[B3PW91] rock-salt barium selenide [Fm-3m, no. 225], at p = 2 GPa: computed lowest direct band-gap energy E_dir = 3.378 eV; vs observed: BaSe (NaCl structure, Fm-3m) at ambient pressure: smallest direct gap = 3.66 eV (2 K, at X)
[GW (G0W0@PBEsol)] cubic perovskite potassium tantalum oxide: computed lowest direct band-gap energy E_dir = 4.063 eV; vs observed: smallest direct gap = 4.35 eV (single crystal, spectroscopic ellipsometry)
[GW (G0W0@PBE)] zinc-blende ZnSe [F-43m], +2% biaxial strain in the (110) plane: computed lowest direct band-gap energy E_dir = 2.111 eV; vs observed: ZnSe (F-43m): band gap = 2.7 eV (p-type)
[PBE0] tetragonal rutile stannic oxide: computed lowest direct band-gap energy E_dir = 3.740 eV; vs observed: band gap = 3.6 eV (n-type)
[HSE06@PBE] 6H-ZnS [P63mc]: computed lowest direct band-gap energy E_dir = 3.349 eV; vs observed: band gap = 3.84 eV (6H)
[GW (G0W0@PBE)] cubic boron nitride (BN) [F-43m, no. 216], ε_biax = +1% in the (001) plane: computed lowest direct band-gap energy E_dir = 10.80 eV; vs observed: BN (hexagonal (h-BN), P63/mmc): smallest direct gap = 6.45 eV (film, doped, 300 K, photocurrent excitation spectroscopy)
[HSE06] half-Heusler ScPtSb [F-43m, no. 216]: computed lowest direct band-gap energy E_dir = 1.480 eV
[PBE0] zinc-blende boron phosphide, ε_biax = +2.4% in the (001) plane: computed lowest direct band-gap energy E_dir = 4.651 eV; vs observed: BP (F-43m): smallest direct gap = 4.25 eV (film, photo- and electroreflectance)